triclinic NiSi<sub>4</sub>P<sub>4</sub> [P1, no. 1]; DFT (r2SCAN); C44: 66.0 GPa; C55: 77.9 GPa; C66: 79.6 GPa; C14: -4.8 GPa; C15: 14.7 GPa; C16: 2.9 GPa
wurtzite CdTe [P63mc], -0.5% uniaxial strain along [0001]; hybrid DFT (HSE06) (remark: without LO-TO splitting); maximum zone-center phonon frequency (no LO-TO splitting): 143 cm-1 [measured: unstrained CdTe (F-43m): highest zone-centre phonon 141 cm⁻¹ (Raman scattering)]
rhombohedral Na<sub>4</sub>Tb<sub>3</sub>PuS<sub>8</sub> [R-3m, no. 166]; DFT (r2SCAN); shortest Tb–S bond length: 2.76 Å; shortest Pu–S bond length: 2.80 Å; shortest Na–S bond length: 2.90 Å
orthorhombic Li<sub>2</sub>PdO<sub>2</sub> [Immm, no. 71], at a temperature of 600 K; DFT (r2SCAN); cubic anharmonic force as a percentage of the harmonic force at classical thermal displacements: 27; four-phonon scattering as a percentage of all scattering of heat-carrying phonons: 16; tunnelling contribution as a percentage of thermal conductivity: 4